Simulation summary

stannite Cu2CdSiTe4 in I-42m (+2% biaxial strain in the (110) plane) was studied in r²SCAN+D3(BJ)-ATM, where its volume equals 28.3 Å³ per atom.
spinel CdAl2S4 in Fd-3m was studied in r²SCAN, where its volume equals 19.5 Å³ per atom. In experiments on CdAl2S4 (I-4), the volume is 22.82 Å³/atom (diffraction).
Within rigid-ion Morse (force field), ZnO in P42/mnm (+0.8% uniaxial strain along [001]) is found to have a volume of 12.1 Å³ per atom. In experiments on unstrained ZnO (P63mc), the volume is 11.90 Å³/atom (293 K, diffraction).
WB2S4 in R-3m was studied in r²SCAN+rVV10, where its volume equals 15.6 Å³ per atom.
Zr4TlC3 in R-3m was studied in r²SCAN, where its volume equals 15.8 Å³ per atom.
Within r²SCAN, MoCr2 in Fd-3m is found to have a volume of 12.9 Å³ per atom.
CsCuScCl5 in C2/c was studied in r²SCAN+rVV10, where its volume equals 27.3 Å³ per atom.
Within r²SCAN, Sr2OTe in P4/nmm is found to have a volume of 31.2 Å³ per atom.